Pd₅Ga₃ [Pbam, no. 55], neutral vacant Pd site (VPd), site 4h at 0.19 0.6 0.5, Pd-rich; r²SCAN; formation energy without structural relaxation: 1.49 eV; total magnetic moment change ΔM: 0.0 Bohr magnetons
GaAl₂As₃ [Cc, no. 9]; HSE06+SOC; carrier concentration n = p in the undoped material at 900 K: 3.5e+14 cm⁻³
TiS₅ [Cmcm, no. 63], mobile holes (h⁺); r²SCAN+SOC (remark: The undoped crystal's own electrons and holes change the coefficient by 10 μV/K or more up to 10¹⁹ per cm³ at 300 K, up to 10¹⁹ at 600 K and up to 10²⁰ at 900 K, and the second set's often at heavier doping and lower temperature too. Those values, of which some even have their sign reversed, hang on the gap, and on giving electrons and holes the same relaxation time. r2SCAN usually makes a gap too narrow. HSE06 gives these bands a gap of 0.06 eV); Seebeck coefficient S at T = 900 K and doping concentration 1e+18 cm⁻³: -6 uV/K; Seebeck coefficient S at T = 900 K and doping concentration 1e+19 cm⁻³: 8 uV/K; Seebeck coefficient S at T = 900 K and doping concentration 1e+20 cm⁻³: 78 uV/K
La₆In₂Ge [P-62m, no. 189]; r²SCAN; Fermi-level DOS projected onto La 5d orbitals (per eV per La atom): 0.74; Fermi-level DOS projected onto La 4f orbitals (per eV per La atom): 0.073; Fermi-level DOS projected onto In 5s orbitals (per eV per In atom): 0.023; Fermi-level DOS projected onto In 5p orbitals (per eV per In atom): 0.45; Fermi-level DOS projected onto Ge 4s orbitals (per eV per Ge atom): 0.023; Fermi-level DOS projected onto Ge 4p orbitals (per eV per Ge atom): 0.18
Sr2Ag(PO4)2 [C2/m]; r²SCAN; V_zz(P): -2.07 ×10²¹ V/m²; asymmetry parameter of the electric field gradient at P: 0.97
Ba₈SrAu₆ [R-3, no. 148]; r²SCAN+rVV10; average net Bader charge per Ba atom: 0.93 e; average net Bader charge per Sr atom: 1.38 e; average net Bader charge per Au atom: -1.46 e
BaZn3Al3 [P21/m]; r²SCAN; reflectance at 450 nm: 67 %; reflectance at 550 nm: 66 %; reflectance at 633 nm: 65 %; reflectance at 650 nm: 65 %
1L gallium(II) sulfide contacted by osmium (10-10); r²SCAN+rVV10 with HSE06 band edges (remark: the sheet didn't stay whole; this method failed a lab check: a barrier's change between two contacts, against spectra); n-type Schottky barrier height: 1.006 eV; p-type Schottky barrier height: 2.269 eV
Y2MnZrS6 [R3], +1.6% biaxial strain in the (10-10) plane; PBEsol+DMFT; highest long-lived on-site d-electron moment in the paramagnetic (PM) phase: 4.771 Bohr magnetons; largest instantaneous d-shell magnetic moment: 4.796 Bohr magnetons
Zr₂CoGa₈ [P4/mmm, no. 123]; r²SCAN; abs. cross section per particle volume (small sphere in water, 400–700 nm): 12 μm²/μm³; abs. cross section per particle volume (small sphere in water, 700–1350 nm): 5.1 μm²/μm³
ThOs₄As₁₂ [Im-3, no. 204]; HSE06+SOC; Seebeck coefficient S of the undoped material at 600 K: 250 uV/K; Seebeck coefficient S of the undoped material at 900 K: 197 uV/K
K₄TlNp₃Se₈ [R-3m, no. 166]; r²SCAN+rVV10; Bader volume averaged over K sites: 21.7 Å3; Bader volume averaged over Tl sites: 26.4 Å3; Bader volume averaged over Np sites: 21.9 Å3; Bader volume averaged over Se sites: 38.0 Å3
tetragonal lanthanum oxytelluride (102) grown on orthorhombic dicesium trisulfide (010), lattice match 2; r²SCAN+rVV10; work of interfacial separation: 0.423 J m⁻²; smallest cross-interface atomic separation: 2.99 angstrom; interface dipole Δ: 1.47 eV
Zn2SnSiAs4 [I-42m]; r²SCAN; K_0: 70 GPa
Rb₂Sr(SeO₄)₂ [R-3m, no. 166], electron carriers; r²SCAN+SOC; Seebeck coefficient S at T = 900 K and doping concentration 1e+18 cm⁻³: -555 uV/K; Seebeck coefficient S at T = 900 K and doping concentration 1e+19 cm⁻³: -358 uV/K; Seebeck coefficient S at T = 900 K and doping concentration 1e+20 cm⁻³: -174 uV/K
Ba₂CuSi₂O₇ [P-42₁m, no. 113]; r²SCAN; Δa/a (%) per 1% ΔV/V: 0.25; relative change in cell parameter c (%) for a relative volume change of 1%: 0.50
La₂RuRh₃P₄ [P-4m2, no. 115], (100) facet, top layer LaRuRhP₂, then LaRh₂P₂ and, on the other side, top layer LaRh₂P₂, then LaRuRhP₂; r²SCAN; mean surface excess energy per unit area: 1.19 J m⁻²; tensile surface stress averaged over both faces and all in-plane directions: 2.1 N/m
Pd₆Pt [C2/m, no. 12]; MS1; density of states within about 0.2 eV of the Fermi energy: 1.877 states/eV per atom
HfZrGe₂As₂ [P4mm, no. 99]; r²SCAN; heat of formation: -0.76 eV/atom
KAgMgBr4 [P21/m]; r²SCAN+rVV10; heat of formation: -1.36 eV/atom
LaInTeO6 [P-31c]; r²SCAN; magnitude of the In quadrupole coupling constant: 126 MHz; maximum indium nuclear quadrupole resonance (NQR) frequency: 20.9 MHz; V_zz(Te): 1.96 ×10²¹ V/m²; asymmetry parameter of the electric field gradient at Te: 0.00; V_zz(O): 10.1 ×10²¹ V/m²; asymmetry parameter of the electric field gradient at O: 0.61
La3Ag2In [P-3m1]; r²SCAN; shear modulus G: 15.0 GPa; modulus of elasticity: 40.9 GPa; ν: 0.37; density: 7.13 g/cm3; bulk modulus B: 51.4 GPa; universal elastic anisotropy index: 1.7
amorphous 49.7TiO₂–37.3SiO₂–13Ta₂O₅ (mol%); r²SCAN+rVV10 (remark: a learned potential made the glass); harmonic specific heat at 500 K: 0.622 J/(g K); harmonic specific heat at 600 K: 0.652 J/(g K)
CaIr₄In₂Sn₄ [I-42m, no. 121]; r²SCAN; reflectance at 450 nm: 52 %; reflectance at 550 nm: 48 %; reflectance at 633 nm: 45 %; reflectance at 650 nm: 45 %
Ca₂SnGeAs₄ [I-4, no. 82]; r²SCAN; minimum optical phonon frequency ω_min at the Γ point (imaginary modes negative): 55.07 cm⁻¹
AuSn [Cmcm]; r²SCAN; volume: 22.1 A^3/atom; vs experiment: AuSn (P63/mmc): volume 22.35 Å³/atom (diffraction)
LaLuAl₂O₆ [P-3m1, no. 164]; r²SCAN; calculated VBM–CBM gap: 3.95 eV
Sr₂HfTiO₆ [I4/m, no. 87]; HSE; volume: 12.7 A^3/atom
NdSe2 [P4/nmm]; r²SCAN; nearest-neighbour spacing d(Se–Se): 2.94 angstrom; first-neighbor distance r(Nd–Se): 3.05 angstrom
LaTe₃ [Cmcm, no. 63]; r²SCANh; unit-cell parameter a: 4.446 angstrom; cell length b: 27.066 angstrom; cell parameter along the c axis: 4.416 angstrom; vs experiment: a = 4.405, c = 4.42 Å (on the paper's own axes)
MnCo₅Ga₂ [I4/mmm, no. 139], (100) facet, 8.0 Å film; r²SCAN; specific surface energy: 1.89 J m⁻²
La₃YIn [Cmcm, no. 63]; r²SCAN (remark: metallic, and in good metals electrons carry most of the heat); Pugh's ratio B/G: 1.75; speed of longitudinal sound waves: 3.13 km/s; transverse sound velocity: 1.78 km/s; average sound velocity: 1.98 km/s; Debye temperature (Θ_D): 185 K; minimum lattice thermal conductivity κ_min: 0.37 W m-1 K-1